Compound; Space group; System; Theory; Driving force to decompose in water at pH 7 and 0 V [eV per atom]; Share of its atoms other than O and H that dissolve or leave as gas at pH 7 and 0 V [%]; Volume of the solids with oxygen that it turns into at pH 7 and 0 V, over its own
SrRh2B2; Fddd, No. 70; pH: 7; a Pourbaix diagram (r2SCAN, with tabulated energies of ions and oxides); 1.63; 60; 0.0